DFT results

Task: estimate the HSE06+SOC result for valence-band holes in alpha-Na₂PtO₃.
Answer: Seebeck coefficient at 600 K and a carrier concentration of 1e+18 cm⁻³ 799 μV/K, Seebeck coefficient at 600 K and a carrier concentration of 1e+19 cm⁻³ 600 μV/K, Seebeck coefficient at 600 K and a carrier concentration of 1e+20 cm⁻³ 402 μV/K and Seebeck coefficient at 600 K and a carrier concentration of 1e+21 cm⁻³ 205 μV/K

Task: estimate the r2SCAN meta-GGA result for LaTi₂Ni₂ (space group No. 139).
Answer: wavelength at the reflectance minimum 420 nm and R_min at the reflectivity dip 48 %

Task: estimate the BEEF-vdW result for Zn3GaAlO6 (space group R3m).
Answer: effective mass of electrons 0.23 m_e

Task: estimate the HSE06+SOC result for mobile electrons in HfSn(PO₄)₂ (space group No. 12).
Answer: Seebeck coefficient at 300 K and a carrier concentration of 1e+18 cm⁻³ -727 μV/K, Seebeck coefficient at 300 K and a carrier concentration of 1e+19 cm⁻³ -528 μV/K, Seebeck coefficient at 300 K and a carrier concentration of 1e+20 cm⁻³ -330 μV/K and Seebeck coefficient at 300 K and a carrier concentration of 1e+21 cm⁻³ -135 μV/K

Q: What does r2SCAN meta-GGA give for Hf₆CoSi₂ (space group No. 189)?
A: The unscreened free-carrier plasma energy ħω_p is 3.71 eV, the lowest unscreened intraband plasma energy over electric-field directions is 2.43 eV, the ħω of the lowest plasmon is 18.51 eV, the solar absorptance at zero transmittance is 44 %, the VLT (10 nm film) is 24 % and the hyperbolic window width is 0.00 eV.

Q: What does r²SCAN shifted to the HSE06 gap give for KIn₂F₇ (space group No. 71)?
A: The direct absorption edge (α = 1 μm⁻¹) is 6.68 eV, the calculated absorption onset energy minus bandgap is 0.49 eV, the direct absorption edge (α = 10 μm⁻¹) is 7.53 eV, the direct contribution to the absorption coefficient at 589 nm is 0.00 per μm and the theoretical maximum power conversion efficiency of a 0.5 μm thick solar cell from direct absorption is 0.0 %.

Task: estimate the GW (G0W0@r²SCAN) result for InGaPSb (space group Pmm2).
Answer: calculated VBM–CBM gap 0.58 eV

Task: estimate the r²SCAN+rVV10 result for Sr2As (space group I4/mmm).
Answer: C11 65.2 GPa, C12 10.7 GPa, C13 17.8 GPa, C33 100 GPa, C44 21.1 GPa and C66 27.9 GPa

Task: estimate the HSE06 hybrid DFT result for MnAu₂Ag₆ (space group No. 2) (+1% strain applied along the [100] axis).
Answer: calculated VBM–CBM gap 0.00 eV

Task: estimate the r²SCAN+rVV10 result for Rb2Sc2HfS6 (space group C2/m).
Answer: mean atoms-in-molecules (AIM) basin volume for Rb 27.3 Å³, mean atoms-in-molecules (AIM) basin volume for Sc 10.1 Å³, mean atoms-in-molecules (AIM) basin volume for Hf 12.2 Å³ and mean atoms-in-molecules (AIM) basin volume for S 30.7 Å³

Q: What does r2SCAN meta-GGA give for Ba₃Zn₉Ga₂ (space group No. 71)?
A: The unscreened free-carrier plasma energy ħω_p is 3.40 eV, the lowest unscreened intraband plasma energy over electric-field directions is 2.09 eV, the ħω of the lowest plasmon is 10.19 eV, the plasmonic figure of merit −ε′/ε″ at 633 nm is 0.39, the solar absorptance at zero transmittance is 36 % and the VLT (10 nm film) is 29 %.

Task: estimate the r2SCAN meta-GGA result for ScTi₃N₄ (space group No. 65).
Answer: ε_2^inter(3 eV) 2.7 and ε_2^inter(5 eV) 8.3

Q: What does r²SCAN+rVV10 give for K₂PdI₄ (space group No. 139)?
A: The density-of-states mass of conduction electrons is 2.0 m_e, the effective conduction band density of states (300 K) is 7.1e+19 cm^-3, the gap to the next-higher conduction band is 3.92 eV, the m_h* is 0.78 m_e, the hole density-of-states effective mass is 1.1 m_e and the N_v at 300 K is 2.8e+19 cm^-3.

Task: estimate the HSE06 hybrid DFT result for O vacancy in beta-TaON (space group P21/c) (remark: further charges may be stable).
Answer: zero-phonon line for hole capture in charge state +1 2.35 eV, structural relaxation energy after a defect of charge +1 captures a hole 0.67 eV, mean energy of the phonons coupled to hole capture by a centre of charge +1 53 meV, Huang–Rhys factor (lower bound) for hole capture in the +1 charge state 12.8, classical barrier ΔE_b for non-radiative hole capture in the +1 charge state 1.04 eV and photoluminescence peak energy for radiative recombination of a valence-band hole with the defect in charge state +1 1.67 eV

Q: What does r2SCAN meta-GGA give for Nb3Rh2Ir3 (space group Pmmm)?
A: The C44 is 157 GPa, the C55 is 140 GPa and the C66 is 151 GPa.

Task: estimate the r2SCAN meta-GGA result for In2BAlSb4 (space group Pm).
Answer: lowest optical-branch frequency at the BZ center (negative for an imaginary mode) 26.46 1/cm

Q: What does r2SCAN meta-GGA give for SrCu₂As₂ (space group No. 139)?
A: The unscreened free-carrier plasma energy ħω_p is 3.69 eV, the lowest unscreened intraband plasma energy over electric-field directions is 3.36 eV, the ħω of the lowest plasmon is 14.64 eV, the plasmonic figure of merit −ε′/ε″ at 633 nm is 0.11 and the solar absorptance at zero transmittance is 52 %.

Q: What does r2SCAN meta-GGA give for PdIrO₄ (space group No. 10) (remark: metallic, and in good metals electrons carry most of the heat)?
A: The K/G is 2.13, the speed of sound (longitudinal) is 5.88 km s⁻¹, the transverse wave speed c_T is 3.16 km s⁻¹, the Debye sound velocity v_D is 3.53 km s⁻¹, the θ_Debye is 477 K and the theoretical minimum κ_L is 1.4 W m⁻¹ K⁻¹.

Q: What does HSE06+D3(BJ) give for TiSe₂ (space group No. 186) ((0001) in-plane biaxial strain of +1.6%) (remark: doubtful)?
A: The calculated VBM–CBM gap is 0.29 eV.
Experimentally, unstrained TiSe2 (1T, normal state (1x1x1), P-3m1) has a band gap of 0.08 eV (300 K, ARPES).

Task: estimate the r2SCAN meta-GGA result for NbV2 (space group P63/mmc).
Answer: bulk elastic modulus 196 GPa

Task: estimate the SCAN result for tetragonal Mo₂N (+1.2% shear, axes [110] and [001]).
Answer: calculated VBM–CBM gap 0.00 eV
As measured, unstrained Mo2N (phase not stated) has a band gap of 0 eV (a metal, no gap).

Task: estimate the HSE06 hybrid DFT result for beta-HfMo₂O₈ (space group No. 15).
Answer: lattice constant a 11.34 angstrom, unit-cell edge length b 7.958 angstrom, unit-cell parameter c 7.431 angstrom, ρ_calc 5.841 g cm⁻³, mean NN distance 1.816 angstrom and β (conventional cell) 122.3 deg
In experiments on it, a = 11.414, b = 7.91, c = 7.439 Å (powder X-ray diffraction, on the paper's own axes).

Q: What does HSE06 hybrid DFT give for N at the O position (NO) in amorphous Al–Si–O (25 at.% Al, 12.5 at.% Si and 62.5 at.% O) (avg. over sites) (remark: this method missed its lab check; a learned potential made the glass; HSE06 spreads holes too much in silica)?
A: The vertical transition level (0 → -1) relative to the valence band maximum is 4.02 eV, the E_c − E_vert(0→-1) is 1.72 eV, the vertical transition level (-1 → 0) relative to the valence band maximum is 0.96 eV and the E_c − E_vert(-1→0) is 4.78 eV.

Task: estimate the r2SCAN meta-GGA result for LuCuOTe (space group No. 129).
Answer: lowest optical-branch frequency at the BZ center (negative for an imaginary mode) 46.93 1/cm

Q: What does r2SCAN meta-GGA give for the (011̄1) facet of La₇Ti₈Sb₈O₄₅(BO₃) (space group No. 143)?
A: The surface energy γ is 0.91 J/m^2.

Q: What does DFT (PBEsol) give for Mn2CoZn (space group P4mm) (at 2.5 GPa) (remark: doubtful)?
A: The average volume per atom is 11.2 Å3/atom.

Task: estimate the DFT (PBEsol) result for AuGa (space group No. 194) (in the unit cell of AuSn).
Answer: lowest optical-branch frequency at the BZ center (negative for an imaginary mode) -32.07 1/cm

Task: estimate the r²SCAN+U result for BaV(PO₄)₂ (space group No. 2).
Answer: mean V spin magnetic moment including the spin polarization it induces 1 μB

Q: What does HSE06 hybrid DFT give for a thin (010)-oriented layer of PbO₂ (t ≈ 15 Å, outermost O atoms replaced with S)?
A: The calculated VBM–CBM gap is 0.00 eV.

Task: estimate the r2SCAN meta-GGA result for SrAuZn₂Sn (space group No. 44).
Answer: V_zz(Sr) 4.10 ×10²¹ V/m², asymmetry parameter of the electric field gradient at Sr 0.07, magnitude of e²qQ/h at the Sr site 30.2 MHz, highest Sr NQR frequency 5.03 MHz, V_zz(Sn) -8.11 ×10²¹ V/m² and asymmetry parameter of the electric field gradient at Sn 0.89

Task: estimate the LAK result for GaAl₂BAs₄ (space group No. 38).
Answer: calculated VBM–CBM gap 0.92 eV

Task: estimate the r2SCAN meta-GGA result for MnAu2Zn8 (space group Immm).
Answer: Mn 3d projected DOS at the Fermi level (states/eV per Mn atom) 0.70, Au 5d projected DOS at the Fermi level (states/eV per Au atom) 0.047 and Zn 3d projected DOS at the Fermi level (states/eV per Zn atom) 0.006